## Ta2Mo (P4/mmm)
PBEsol+DMFT results
electronic heat capacity coefficient γ: 7.089 mJ/(mol K²)

## CoNi12Ga3 (P4/mmm)
r2SCAN meta-GGA results
energy above hull: 3 meV/atom
cohesive energy: 4.53 eV/atom
states at Fermi level: 0.57 per eV per atom
unenhanced Sommerfeld coefficient: 21.4 mJ/(mol K²)
density: 9.21 g/cm³

## SrCaZn2Sn2 (P-3m1)
r2SCAN meta-GGA results
energy above hull: 10 meV/atom
cohesive energy: 2.82 eV/atom
states at Fermi level: 0.10 per eV per atom
unenhanced Sommerfeld coefficient: 1.44 mJ/(mol K²)
density: 5.17 g/cm³
formation energy with spin-orbit coupling: -0.596 eV/atom

## Ni4RhCu3 (P2/c)
r2SCAN meta-GGA results
energy above hull: 55 meV/atom
cohesive energy: 4.41 eV/atom
states at Fermi level: 0.84 per eV per atom
unenhanced Sommerfeld coefficient: 15.92 mJ/(mol K²)
density: 9.66 g/cm³

## La2Ir2Ge (C2/c)
r2SCAN meta-GGA results
energy above hull: 21 meV/atom
cohesive energy: 6.07 eV/atom
states at Fermi level: 0.58 per eV per atom
unenhanced Sommerfeld coefficient: 6.80 mJ/(mol K²)
density: 11.05 g/cm³
formation energy with spin-orbit coupling: -0.859 eV/atom

## BaAuNiAs2 (I-4m2)
PBEsol+DMFT results
electronic heat capacity coefficient γ: 10.115 mJ/(mol K²)

## alpha-cobalt (Co) (P6_3/mmc), ε_[1-100] = -1.6%, uniaxial
PBEsol+DMFT results
electronic heat capacity coefficient γ: 12.33 mJ/(mol K²)
observed: unstrained Co (P63/mmc): Sommerfeld coefficient 4.38 mJ/(mol K²) (from the low-temperature heat capacity)

## TiHf4AlC2 (P-6m2)
PBEsol+DMFT results
electronic heat capacity coefficient γ: 9.264 mJ/(mol K²)

## Sc4TiAl3 (P4/mmm)
r2SCAN meta-GGA results
energy above hull: 9 meV/atom
cohesive energy: 4.33 eV/atom
states at Fermi level: 0.46 per eV per atom
unenhanced Sommerfeld coefficient: 8.64 mJ/(mol K²)
density: 3.23 g/cm³

## Ti2ZnAl (I4/mmm)
PBEsol+DMFT results
electronic heat capacity coefficient γ: 13.652 mJ/(mol K²)

## CsK2Sc(PO4)2 (P-3m1)
r2SCAN meta-GGA results
isochoric heat capacity (50 K): 64 J/(mol K)
isochoric heat capacity (100 K): 136 J/(mol K)
isochoric heat capacity (200 K): 210 J/(mol K)
isochoric heat capacity (298 K): 252 J/(mol K)
isochoric heat capacity (600 K): 311 J/(mol K)
isochoric heat capacity (1000 K): 333 J/(mol K)

## Nb2PtAu (Cmmm)
r2SCAN meta-GGA results
energy above hull: 36 meV/atom
cohesive energy: 5.90 eV/atom
states at Fermi level: 0.54 per eV per atom
unenhanced Sommerfeld coefficient: 5.12 mJ/(mol K²)
density: 14.36 g/cm³
formation energy with spin-orbit coupling: -0.430 eV/atom

## KNiUTe3 (Cmcm)
r2SCAN+rVV10 results
energy above hull: 35 meV/atom
cohesive energy: 4.10 eV/atom
states at Fermi level: 0.31 per eV per atom
unenhanced Sommerfeld coefficient: 4.32 mJ/(mol K²)
density: 6.44 g/cm³
formation energy with spin-orbit coupling: -0.873 eV/atom

## Ba(ClO3)2·H2O (C2/c)
r2SCAN meta-GGA results
isochoric heat capacity (50 K): 61 J/(mol K)
isochoric heat capacity (100 K): 115 J/(mol K)
isochoric heat capacity (200 K): 167 J/(mol K)
isochoric heat capacity (298 K): 200 J/(mol K)
isochoric heat capacity (600 K): 250 J/(mol K)
isochoric heat capacity (1000 K): 271 J/(mol K)
observed: heat capacity 51 cal/(mol K) for Ba(ClO3)2(H2O)1 (289 to 320 K, mean over range)

## CaPd5In2 (I4/mmm)
r2SCAN meta-GGA results
energy above hull: 62 meV/atom
cohesive energy: 4.00 eV/atom
states at Fermi level: 0.36 per eV per atom
unenhanced Sommerfeld coefficient: 6.72 mJ/(mol K²)
density: 9.54 g/cm³

## V2Rh5Pt5 (C2/m)
r2SCAN meta-GGA results
energy above hull: 10 meV/atom
cohesive energy: 5.78 eV/atom
states at Fermi level: 0.88 per eV per atom
unenhanced Sommerfeld coefficient: 24.8 mJ/(mol K²)
density: 15.55 g/cm³
formation energy with spin-orbit coupling: -0.364 eV/atom

## CaCu5-type SrCu5 (P6/mmm)
r2SCAN meta-GGA results
energy above hull: 0.0 meV/atom
cohesive energy: 3.59 eV/atom
states at Fermi level: 0.47 per eV per atom
unenhanced Sommerfeld coefficient: 6.60 mJ/(mol K²)
density: 7.16 g/cm³

## 68.4HfO2-31.6Ta2O5 glass (mol%)
r2SCAN+rVV10 results
remark: a learned potential made the glass
vibrational entropy at 300 K: 2.42 k_B per atom
zero-point energy: 70.0 meV/atom

## Heusler YCu2In (Fm-3m)
r2SCAN meta-GGA results
energy above hull: 42 meV/atom
cohesive energy: 3.94 eV/atom
states at Fermi level: 0.33 per eV per atom
unenhanced Sommerfeld coefficient: 3.12 mJ/(mol K²)
density: 7.66 g/cm³

## Li2PdSb (F-43m)
r2SCAN meta-GGA results
energy above hull: 0.0 meV/atom
cohesive energy: 3.15 eV/atom
states at Fermi level: 0.31 per eV per atom
unenhanced Sommerfeld coefficient: 2.92 mJ/(mol K²)
density: 6.30 g/cm³
formation energy with spin-orbit coupling: -0.693 eV/atom

## Mg3Cu3Ga8 (Immm)
PET-MAD, by thermodynamic integration results
melting point by a universal potential: 536 K
heat of fusion by a universal potential: 108 kJ/mol
change of volume on melting by a universal potential: 3.6 %

## KNi2S2 (I4/mmm)
PBEsol+DMFT results
electronic heat capacity coefficient γ: 24.295 mJ/(mol K²)
observed: Sommerfeld coefficient 68 mJ/(mol K²) (from 1.8 to 20 K, from the heat capacity, on a polycrystal)

## hafnium indium carbide (Hf2InC) (R-3m)
r2SCAN meta-GGA results
energy above hull: 27 meV/atom
cohesive energy: 6.48 eV/atom
states at Fermi level: 0.23 per eV per atom
unenhanced Sommerfeld coefficient: 2.16 mJ/(mol K²)
density: 11.43 g/cm³
formation energy with spin-orbit coupling: -0.796 eV/atom
observed: Hf2InC (211 MAX phase, P63/mmc): Sommerfeld coefficient 3.4 mJ/(mol K²) (low-temperature heat capacity); Hf2InC (P63/mmc): density 11.57 g/cm³ (theoretical density from lattice parameters)

## MgNiSi (P4/nmm)
r2SCAN meta-GGA results
energy above hull: 45 meV/atom
cohesive energy: 4.06 eV/atom
states at Fermi level: 0.49 per eV per atom
unenhanced Sommerfeld coefficient: 3.48 mJ/(mol K²)
density: 4.13 g/cm³